Simulation summary

Calculations on CsPbBiBr6 in P-1, #2 with r²SCAN+rVV10 yield a mass per unit volume of 5.31 g/cm3 and a cohesive energy of the solid of 2.88 eV/atom.
Calculations on potassium tricyanomethanide (KC4N3) in R-3c, #167 with r2SCAN yield a static dielectric constant κ of 4.9.
Calculations on KFeP in P4/nmm, #129 with r2SCAN yield a maximum local magnetic moment of 2.64 μ_B, a Js of 0.00 T, a Fermi-level spin polarization magnitude of 0.0 % and an E(lowest non-FM order) − E(FM) of -344.9 meV per magnetic atom.
With DD-RSH-CAM with spin-orbit coupling, we obtain for Cs2LiBiCl6 in Fm-3m, #225 a theoretical band gap of 4.76 eV.
With PBEsol, we obtain for AgRhO2 in R-3m (on the lattice of NaRhO2) a theoretical band gap of 0.19 eV.
Calculations on ZrTaCu2 in P-6m2, #187 with PBEsol yield a lowest optical phonon frequency at Γ (imaginary shown as negative) of 58.92 1/cm.
With HSE06 with spin-orbit coupling, we obtain for AgPbSeBr in P3m1, #156 a difference between the minimum direct gap and the fundamental gap (HSE06+SOC) of 0.08 eV and a HSE06 VBM valley splitting of 0.000 meV.
Calculations on omega-titanium (under 4 GPa) with PBEsol yield a basal-plane ρλ of 12.32 10⁻¹⁶ Ω m² and a ρλ along the c-axis of 13.50 10⁻¹⁶ Ω m².
With r2SCAN, we obtain for Sr3SnS4 in R3m, #160 a ΔHf of -1.97 eV/atom.
Calculations on ordered CsI0.8Br0.2 in Amm2, #38 with r²SCAN+rVV10 yield a theoretical smallest valence-to-conduction band separation at the same k-point of 3.97 eV.
Calculations on Sr2AsH in R-3m with r2SCAN yield a ΔHf of -0.97 eV/atom.
Calculations on an isolated sheet of ordered GaSe0.5S0.5 in P3m1, #156 (number of layers: 3) with LDA yield a cleavage energy Ecl of 0.16 J m-2.
Calculations on ordered Mg0.5Zn0.5O in P-6m2, #187 with PET-OMat-S (machine-learned potential) yield a lowest optical phonon frequency at Γ (imaginary shown as negative) of 193.9 1/cm.
Calculations on CuSiP2 in I-42d, #122 with anisotropic Eliashberg theory in r²SCAN yield a r2SCAN superconducting critical temperature from the anisotropic Eliashberg equations of 3.2 K.
Calculations on thallium indium disulfide-III in P63/mmc, #194 with r²SCAN+rVV10 yield a mass per unit volume of 6.71 g/cm3, a decomposition energy ΔEd (compound minus competing phases) of -44 meV per atom and a cohesive energy of the solid of 3.50 eV/atom.
Calculations on B2 MgY (ε = +2.4% along [110], all other strain components zero) with r2SCAN yield a density of states within about 0.2 eV of the Fermi energy of 1.122 states/eV per atom, an average Fermi velocity of 3.442 10⁵ m/s, a ΔE vs. the undeformed cell of 4.449 meV per atom and a uniaxial tensile stress (negative in compression) of 2.142 GPa.
With PET-OMat-S (machine-learned potential), we obtain for a (001)-oriented Fe2Co3 surface in I4/mmm, #139 (21.3-Å-thick slab) a surface energy γ of 2.55 J m-2.
With r²SCAN, of the electrons alone, at long wavelengths, we obtain for KNaAl2Se4 in P4/mcc a birefringence of 0.190 and an optical index n of 2.189.
As measured, Al (Fm-3m) has a volume of 16.41 Å³/atom (diffraction). Calculations on aluminum (Al) with LDA yield a volume per atom of 15.8 Å^3/atom.
With HSE06, we obtain for Cs2CaMgF6 in Fm-3m a theoretical band gap of 9.49 eV.
With r²SCAN+rVV10, we obtain for KBeAs in P63/mmc, #194 a mass per unit volume of 3.05 g/cm3, a decomposition energy ΔEd (compound minus competing phases) of 15 meV per atom and a cohesive energy of the solid of 3.16 eV/atom.
With r²SCAN+D4, we obtain for SiHBr3·H2O in P1, #1 a mass per unit volume of 2.81 g/cm3.
Calculations on demicheleite-(Cl) (bismuth sulfochloride) (gap: HSE06, wavelength: 900, thickness: 500) with PBE with spin-orbit coupling, by independent particles and with the shift to HSE06's gap, where absorption reaches 1 per μm (remark: by direct transitions alone, 0.35 eV above the indirect gap) yield a threshold energy hν for an absorption coefficient of 1 per μm including the spin-orbit interaction of 2.27 eV.
As measured, unstrained K2PdBr4 (P4/mmm) has an optical gap of 1.82 eV (single crystal, 8 K, optical absorption). With r2SCAN, we obtain for K2PdBr4 in P4/mmm (+2% uniaxial strain along [001]) a theoretical band gap of 1.43 eV.